1. hexagonal Pd3Pt3Ti2 (P6_3/mmc): r2SCAN Vzz at the Pd nucleus -8.35 ×10²¹ V/m², Pd quadrupolar asymmetry parameter ηQ 0.06, unsigned quadrupole coupling constant (QCC) of Pd 133 MHz, highest nuclear quadrupole resonance frequency of palladium 39.9 MHz
2. triclinic Ag2GaS4Y (P1), interstitial H: HSE06 (+1/-1) level relative to the valence band maximum 1.36 eV, (+1/-1) level's depth below the conduction band minimum 0.40 eV
3. hexagonal Hf2Se (P6_3/mmc): r2SCAN dimensionless electron–phonon coupling (EPC) strength λ 0.26, partial λ of the lowest three phonon branches relative to λ_tot 48 %, SC transition temperature (Tc) 0.00 K, Tc (anisotropic) 0.00 K, renormalized Sommerfeld coefficient γ0(1 + λep) 3.3 mJ/(K² mol of formula units), sum of the spin-up and spin-down DOS at the Fermi energy 0.37 per eV per atom
4. orthorhombic PSr2Zn (Amm2): r2SCAN+rVV10 shortest Zn–P bond length 2.66 angstrom, shortest Sr–P bond length 3.18 angstrom, shortest Sr–Zn bond length 3.20 angstrom
5. Ir5In6 (Immm): r2SCAN interband part of Im ε(ω) at a photon energy of 0.5 eV 61, interband part of Im ε(ω) at a photon energy of 0.75 eV 30, interband part of Im ε(ω) at a photon energy of 1 eV 24, interband part of Im ε(ω) at a photon energy of 1.25 eV 26, interband part of Im ε(ω) at a photon energy of 1.5 eV 29, interband part of Im ε(ω) at a photon energy of 2 eV 14
6. monoclinic Al2Si3Sr2 (C2/m): r2SCAN L* (CIELAB colour) 72, CIELAB a* (+ red, − green) -1, CIELAB b* -1, chroma in the CIE L*a*b* colour space 1
7. hexagonal C3NbZr2 (P6_3/mmc), spin-orbit: if heavy: anisotropic Eliashberg theory in r2SCAN r2SCAN superconducting critical temperature from the anisotropic Eliashberg equations with any spin–orbit coupling (SOC) correction applied 30.6 K
8. tetragonal ordered Mg0.5Cd0.5Se (P-4m2), Li replacing Cd: r2SCAN+rVV10 with HSE06 band edges (remark: further charges may be stable) (0/-1) level relative to the valence band maximum 0.61 eV, (0/-1) level's depth below the conduction band minimum 1.88 eV
9. orthorhombic PdSrTl2 (Cmcm): r2SCAN L* (CIELAB colour) 80, CIELAB a* (+ red, − green) -1, CIELAB b* 4, chroma in the CIE L*a*b* colour space 4
10. tetragonal Cu2GaInS4 (I-4), Mg replacing In, growth conditions most conducive to defect formation: r2SCAN with HSE06 band edges E_f(q = 0, EF = E_VBM) 0.88 eV, E_f(q = -1, EF = E_VBM) 0.96 eV
11. monoclinic AlF7Hf (P2_1/c): r2SCAN+rVV10 total magnetic moment per atom 0.00 μ_B/atom
12. hexagonal HgO, conduction electrons: r2SCAN+SOC Seebeck coefficient α for a doping density of 1e+18/cm³ at 600 K -649 uV/K, Seebeck coefficient α for a doping density of 1e+19/cm³ at 600 K -451 uV/K, Seebeck coefficient α for a doping density of 1e+20/cm³ at 600 K -252 uV/K, Seebeck coefficient α for a doping density of 1e+21/cm³ at 600 K -67 uV/K
13. orthorhombic O8RbSbV2 (Pnma): r2SCAN shifted to the HSE06 gap long-wavelength index of refraction 1.91, electronic contribution to the dielectric constant 3.63, RI at 589 nm 1.95, birefringence in the long-wavelength limit 0.071, birefringence at 589 nm 0.074, constringence 27
14. trigonal CNd6O7 (P312): r2SCAN ρ 6.69 g/cm³, formation energy with respect to competing phases 180 meV per atom
15. tetragonal CdZr3 (I4/mmm): HSE06 (remark: doubtful: it includes the strain energy of another functional's geometry) heat of formation -0.04 eV atom⁻¹
16. LiAcUO5 (C2/c): r2SCAN volume per atom 15.0 Å³ per atom
17. CrVO4-type AlO4P: r2SCAN ρ 3.26 g/cm³, formation energy with respect to competing phases 85 meV per atom, cohesive energy Ec 5.83 eV atom⁻¹ [expt.: AlO4P (phase not stated): density 2.59 g/cm³ (298 K, hexagonal)]
18. monoclinic C9H20Cl4N4O2Si (P2_1): r2SCAN+rVV10 energy above hull (E_hull) 410 meV per atom, cohesive energy Ec 4.05 eV atom⁻¹, ρ 1.56 g/cm³
19. La6RuRh2Ir (R3): r2SCAN 5d orbital population per La atom (occupied states) 2.0, occupied La 5d band centre relative to EF -2.03 eV, 4f orbital population per La atom (occupied states) 0.2, occupied La 4f band centre relative to EF -1.95 eV, 4d orbital population per Ru atom (occupied states) 7.5, occupied Ru 4d band centre relative to EF -1.78 eV
20. cubic ordered CaIn0.5Al0.5 (Fm-3m): r2SCAN plasma energy 5.92 eV, Fermi velocity vF (rms) 9.20 ×10⁵ m/s, resistivity–mean free path product (ρλ) 13.4 ×10⁻¹⁶ Ω m²
21. InGaN2 (Pmc21), neutral In vacancy, In-rich: r2SCAN ΔEf 6.14 eV
22. orthorhombic GaPd2Y (Pnma): r2SCAN Vzz at the Y nucleus 4.06 ×10²¹ V/m², Y quadrupolar asymmetry parameter ηQ 0.69, Vzz at the Pd nucleus -5.93 ×10²¹ V/m², Pd quadrupolar asymmetry parameter ηQ 0.82, unsigned quadrupole coupling constant (QCC) of Pd 94.7 MHz, highest nuclear quadrupole resonance frequency of palladium 25.8 MHz
23. IO2 (P21/c): r2SCAN+rVV10 (remark: without LO-TO splitting) maximum zone-center phonon frequency (no LO-TO splitting) 831 cm-1 [expt.: highest zone-centre phonon 830 cm⁻¹ (Raman spectroscopy)]
24. tetragonal Ge3Ru2, (001) surface plane, outermost layer Ru, subsurface 2 Ge, from the bulk band edges: HSE06 valence band maximum below the vacuum level 3.79 eV